Calculated properties

GGA-PBE predicts that CuAu-I AlGaAs2 has a cell volume per atom of 24 Å³ per atom.
r²SCAN gives LiPd4InSi [P4/mmm] a cell volume per atom of 15 Å³ per atom.
r²SCAN predicts that Sc4(SO3)(SO4)5 [P1] has a cell volume per atom of 15 Å³ per atom.
r²SCAN+rVV10 gives Cs2NaTlF6 [Fm-3m] a cell volume per atom of 18 Å³ per atom.
HSE gives KLiS [P4/nmm] a cell volume per atom of 22 Å³ per atom.
GGA-PBEsol predicts that AlAs (under biaxial strain of -2.25% in the (001) plane) has a cell volume per atom of 22 Å³ per atom. In experiments on unstrained AlAs (F-43m), the volume is 22.67 Å³/atom (diffraction).
GGA-PBEsol predicts that GaBP2 [P-4m2] (external pressure of 4.5 GPa) has a cell volume per atom of 15 Å³ per atom.
r²SCAN predicts that fcc Sn has a cell volume per atom of 27 Å³ per atom. As measured, Sn (I41/amd) has a volume of 27.05 Å³/atom (diffraction).
r²SCAN predicts that ThVGe [P4/nmm] has a cell volume per atom of 22 Å³ per atom.
GGA-PBEsol gives TaAs2 [C2/m] a cell volume per atom of 18 Å³ per atom.
GGA-PBE gives Hf2TaWN2 [P4mm] a cell volume per atom of 15 Å³ per atom.
LAK gives Ge2Si [I41/amd] (under biaxial strain of +3% in the (001) plane) a cell volume per atom of 24 Å³ per atom.
PET-OMAD-S (machine-learned potential) gives rhombohedral LaAlO3 [R-3c] (external pressure of 9 GPa) a cell volume per atom of 10 Å³ per atom. In experiments on LaAlO3 (R-3c) at ambient pressure, the volume is 11.05 Å³/atom (diffraction).
MACE-MPA-0 (machine-learned potential) gives Al2AsSb [F-43m] (under biaxial strain of -1.5% in the (001) plane) a cell volume per atom of 26 Å³ per atom.
r²SCAN gives Ba [Im-3m] a cell volume per atom of 65 Å³ per atom. In the lab, it shows a volume of 62.50 Å³/atom (5 K, diffraction).
HSE gives Na2PdH3 [Cmmm] a cell volume per atom of 15 Å³ per atom.
GGA-PBE gives WC-type MoP (external pressure of 10 GPa) a cell volume per atom of 14 Å³ per atom. When MoP (P-6m2) at ambient pressure is measured, the volume is 14.35 Å³/atom (diffraction).
HSE gives RbPdCrF6 [F-43m] a cell volume per atom of 15 Å³ per atom.
GGA-PBE predicts that TiNi2Zn2 [I4/mmm] has a cell volume per atom of 13 Å³ per atom.
r²SCAN predicts that Nd3Cu4Sn4 [Immm] has a cell volume per atom of 22 Å³ per atom.
r²SCAN+rVV10 predicts that SrAgBi [P4/nmm] has a cell volume per atom of 29 Å³ per atom. Experimentally, SrAgBi (P63/mmc) has a volume of 29.10 Å³/atom (diffraction).
r²SCAN predicts that Tl2CuO4 [Cmce] has a cell volume per atom of 13 Å³ per atom.
r²SCAN gives NiAs-type MoN [P63/mmc] a cell volume per atom of 10 Å³ per atom. When MoN (P63mc) is measured, the volume is 10.01 Å³/atom (diffraction).
r²SCAN+rVV10 predicts that HgI2 [I-42d] has a cell volume per atom of 40 Å³ per atom. In experiments on HgI2 (P42/nmc), the volume is 39.67 Å³/atom (200 K, diffraction).